{"formula": "CsCl-type CaPd", "sg": "Pm-3m", "xc": "DFT (PBE)", "volume [Å³/atom]": 22.1}
{"formula": "tetragonal B2PN", "sg": "P-4m2", "xc": "PET-OMat-S (machine-learned potential)", "volume [Å³/atom]": 8.8}
{"formula": "Y3Fe9Co2B4", "sg": "P6/mmm", "xc": "DFT (r2SCAN)", "volume [Å³/atom]": 12.7}
{"formula": "CdSbS2Cl", "sg": "Pnma", "lab value": "volume = 23.80 Å³/atom (293 K, diffraction)", "xc": "r2SCAN+rVV10", "volume [Å³/atom]": 23.3}
{"formula": "monoclinic KLiHfTe3", "sg": "P21/m", "xc": "DFT (r2SCAN)", "volume [Å³/atom]": 31.9}
{"formula": "L21 NbRu2Al", "case": "at 3 GPa", "lab value": "NbRu2Al (Fm-3m) at ambient pressure: volume = 14.43 Å³/atom (diffraction)", "xc": "DFT (r2SCAN)", "volume [Å³/atom]": 14.5}
{"formula": "rhombohedral Rb2Sr(SeO3)2", "sg": "R-3m", "xc": "DFT (r2SCAN)", "volume [Å³/atom]": 18.9}
{"formula": "orthorhombic CsCu2Cl3", "sg": "Cmcm", "lab value": "volume = 26.35 Å³/atom (diffraction)", "xc": "r2SCAN+rVV10", "volume [Å³/atom]": 24.4}
{"formula": "tetragonal Sr3Bi2Fe2O9", "sg": "I4/mmm", "xc": "r2SCAN+U", "volume [Å³/atom]": 14.7}
{"formula": "CsPt6P2", "sg": "I4/mmm", "xc": "DFT (r2SCAN)", "volume [Å³/atom]": 19.4}
{"formula": "monoclinic Ca5MgP4", "sg": "P21/m", "xc": "r2SCAN+rVV10", "volume [Å³/atom]": 24.4}
{"formula": "tetragonal CuFe2InSe4", "sg": "I-42m", "xc": "DFT (r2SCAN)", "volume [Å³/atom]": 23.5}
{"formula": "gamma-CuTi-type ZrAg", "case": "ε_[110] = +3.6%, uniaxial", "lab value": "unstrained ZrAg (P4/nmm): volume = 19.85 Å³/atom (diffraction)", "xc": "MEAM (force field)", "volume [Å³/atom]": 20.3}
{"formula": "trigonal Ru2Ir", "sg": "P-3m1", "xc": "rev-vdW-DF2", "volume [Å³/atom]": 13.8}
{"formula": "V2O5", "sg": "P-4m2", "lab value": "V2O5 (Pmmn): volume = 12.91 Å³/atom (diffraction)", "xc": "DFT (r2SCAN)", "volume [Å³/atom]": 12.6}
{"formula": "orthorhombic IrCuB", "sg": "Fdd2", "lab value": "volume = 11.74 Å³/atom (diffraction)", "xc": "DFT (r2SCAN)", "volume [Å³/atom]": 11.7}